Compound  Space group  System  Method  Remark  Result  measured
orthorhombic BaSi2O5  -  -  r²SCAN  -  mean electron effective mass 0.49 electron masses  -
UO2  Cmce  -  r²SCAN+U  -  formation energy -3.7 eV per atom  UO2 (uraninite, Fm-3m): formation enthalpy = -1085 kJ/mol (298.15 K, combustion calorimetry)
monoclinic Co4Li3O7  Cm, No. 8  -  r²SCAN+U  -  density 5.30 g/cm³; energy above competing phases 47 meV/atom  -
rhombohedral Ga2AcLaO6  R32, No. 155  -  r²SCAN  -  volume 12 Å³ per atom  -
rhombohedral Bi2Se3  -  -  r²SCAN+rVV10  -  net magnetic moment 0.0 μB per atom  -
zinc-blende AlAs  F-43m  +4.5% uniaxial strain along [001], other dimensions held  PBE  without LO-TO splitting  highest zone-center phonon frequency 330 cm⁻¹  unstrained AlAs (zinc blende, F-43m): highest zone-centre phonon = 363 cm⁻¹ (Raman)
pyrite-type MgTe2  Pa-3  -  r²SCAN  -  net magnetic moment 0.0 μB per atom  -
monoclinic Be2MgO3  Cc, No. 9  -  HSE06  -  calculated band gap 7.2 eV  -
cubic PtEuSb  F-43m, No. 216  -  r²SCAN  -  density 10.17 g/cm³; energy above competing phases 145 meV/atom; cohesive energy 4.46 eV/atom; states at Fermi level 1.65 per eV per atom  -
NaCl  -  4 GPa  PBE+D3(BJ)  -  hole mass (harmonic mean over directions) 1.152 m_e  -
MnPS4  I-4  -  r²SCAN  -  largest atomic moment 3.66 μB; magnetisation 0.34 T; lead of parallel spins over the best other order 8 meV per magnetic atom  -
tetragonal IrSrBaH5  P-4m2, No. 115  -  DD-r²SCANH with spin-orbit coupling  -  excess of the least direct gap over the band gap by DD-r2SCANH 0.04 eV  -
orthorhombic OsLu3C4  Immm, No. 71  -  r²SCAN  -  density 12.33 g/cm³; energy above competing phases 68 meV/atom; cohesive energy 6.88 eV/atom; states at Fermi level 0.27 per eV per atom  -
hexagonal NaHSe  P6_3mc, No. 186  -  r²SCAN  -  volume 30 Å³ per atom  -
hexagonal FeMn3Sb4  P6_3/mmc, No. 194  -  r²SCAN  -  largest atomic moment 3.80 μB; magnetisation 0.96 T; size of the spin polarisation at Fermi level 33 %; lead of parallel spins over the best other order 22 meV per magnetic atom  -
tetragonal ThC2N4  I4/mmm, No. 139  gap: own, wavelength: 589, thickness: 500  r²SCAN with independent particles and r²SCAN's gap, at long wavelengths  -  long-wave refractive index by independent particles 2.26; long-wave birefringence by independent particles 0.903  -